First-principles data

When gold (Au) in Fm-3m (at 1.5 gigapascals) is calculated with GGA-PBEsol, the mean linear thermal expansion coefficient at 300 K is 13.56 10⁻⁶/K, the mean Grüneisen parameter at 300 K is 3.098, the heat capacity at constant pressure at 300 K is 25.60 J/(mol K) and the entropy at 298.15 K is 47.25 J/(mol K). When Au (Fm-3m) at ambient pressure is measured, the linear thermal expansion coefficient is 14.2 10⁻⁶/K (298 K, CRC Handbook value), the Grüneisen parameter is 2.97 and the standard entropy is 11.4 cal/(mol K) (298 K, third-law calorimetry). When Au (fcc, Fm-3m) at ambient pressure is measured, the heat capacity is 25.4 J/(mol K).
We ran GGA-PBE on rock-salt NaF in Fm-3m and found that its mean linear thermal expansion coefficient at 300 K is 34.82 10⁻⁶/K, its mean Grüneisen parameter at 300 K is 1.634, its heat capacity at constant pressure at 300 K is 47.92 J/(mol K) and its entropy at 298.15 K is 53.38 J/(mol K). When it is measured, the linear thermal expansion coefficient is 32.5 10⁻⁶/K (NaCl structure, 300 K, X-ray), the Grüneisen parameter is 1.514 (rock salt, single crystal, 295 K, from expansion, bulk modulus and heat capacity), the heat capacity is 46.8 J/(mol K) (298 K) and the standard entropy is 51.21 J/(mol K) (298 K).